* LuYOsMg (F-43m): DFT (PBEsol) D(E) averaged from about 0.2 eV below to about 0.2 eV above EF 0.593 states/eV per atom, ⟨vF⟩ 4.616 10⁵ m/s, Voigt–Reuss–Hill shear modulus 31.32 GPa, Young's modulus E in the Hill approximation 84.74 GPa, second-order elastic constant C11 135.1 GPa, second-order elastic constant C12 76.35 GPa
* HfO2 (I41/amd), on the lattice of TiO2: DFT (PBEsol) (remark: without LO-TO splitting) highest optical phonon frequency at Γ 890 cm⁻¹ [experimental value: unstrained HfO2 (P21/c): highest zone-centre phonon 773 cm⁻¹ (Raman scattering)]
* Na6CSe (R-3m): DFT (PBEsol) D(E) averaged from about 0.2 eV below to about 0.2 eV above EF 0.478 states/eV per atom
* LiGaGeS4 (I-4): HSEsol ΔEf -0.83 eV/atom
* PbHgMoO5 (P-1): DFT (r2SCAN) ΔEf -1.54 eV/atom
* BaRu2P2 (I4/mmm): DFT (r2SCAN) volume 19.9 Å^3/atom
* L12 LaPd3 (Pm-3m): PET-OMAD-S (machine-learned potential) volume 17.6 Å^3/atom [experimental value: volume 18.85 Å³/atom (diffraction)]
* ordered ZnS0.5Se0.5 (P3m1), +1.6% biaxial strain in the (0001) plane, other dimensions held: Stillinger-Weber (force field) minimum optical phonon frequency ω_min at the Γ point (imaginary modes negative) 97.67 cm⁻¹
* RbNa5 (P-3m1): MACE-MPA-0 (machine-learned potential) ΔEf 0.03 eV/atom
* Ca7Mg5Te4O24 (P1): r2SCAN, of the electrons alone, at long wavelengths n 1.854, birefringence 0.011
* B2 SiRu: DFT (PBE) Voigt–Reuss–Hill shear modulus 105.5 GPa, Young's modulus E in the Hill approximation 278.0 GPa, second-order elastic constant C11 494.1 GPa, second-order elastic constant C12 132.8 GPa, second-order elastic constant C44 72.48 GPa, Poisson's ratio (Voigt–Reuss–Hill average) 0.317
* hcp Cd (P63/mmc): DFT (PBEsol) phonon resistivity ρph perpendicular to c at T = 300 K 7.309 uOhm cm, c-axis resistivity due to electron-phonon scattering at 300 K 8.861 uOhm cm, electron-phonon interaction constant lambda 0.426, electron mean free path at 300 K 16.38 nm [experimental value: resistivity 6.54 μΩ cm (hcp, in the basal plane, 298 K), resistivity 7.79 μΩ cm (hcp, along c, 298 K), electron–phonon coupling constant 0.38 (by McMillan's formula, inverted McMillan formula from Tc and the Debye temperature)]
* Ta3VMo2Os2 (R3m): DFT (r2SCAN) volume 15.7 Å^3/atom
* Zn2Si2AsP3 (C2): an optimally tuned hybrid with spin-orbit coupling calculated energy gap 1.96 eV
* LuScO3 (Pnma): hybrid DFT (HSE06) calculated minimum direct energy gap 6.52 eV
* rock-salt SrS (Fm-3m): GW (G0W0 from PBEsol) calculated energy gap 3.85 eV [experimental value: band gap 4.1 eV (298 K)]
* HfTiAl (P6_3/mmc): PBEsol with the coupling to phonons γ 8.89 mJ/(mol K²)
* AgAuCd2 (Fm-3m): DFT (r2SCAN) theoretical density 11.75 g/cm³, atomization energy per atom 2.27 eV/atom, DOS(EF) 0.24 per eV per atom
* FePS (P21/c): r2SCAN, from the elastic constants polycrystalline longitudinal sound velocity 8.56 km/s, polycrystalline shear wave velocity vs 5.45 km/s, elastic Debye temperature 755 K
* CsHfO2F (P4/mmm): r2SCAN+rVV10 theoretical density 7.89 g/cm³, energy above the lowest-energy combination of other phases 236 meV atom⁻¹, atomization energy per atom 6.07 eV/atom
* Li2CdSb (Fm-3m): DFT (r2SCAN) total magnetic moment per atom 0.00 Bohr magnetons per atom
* SnH4 (I-43m): rev-vdW-DF2 theoretical density 2.37 g/cm³, energy above the lowest-energy combination of other phases 279 meV atom⁻¹
* Sr2FeNpO6 (P21/c): r2SCAN+U total magnetic moment per atom 0.50 Bohr magnetons per atom
* LaBi2O4Cl (P4/mmm): r2SCAN+rVV10 ε(0) 29.7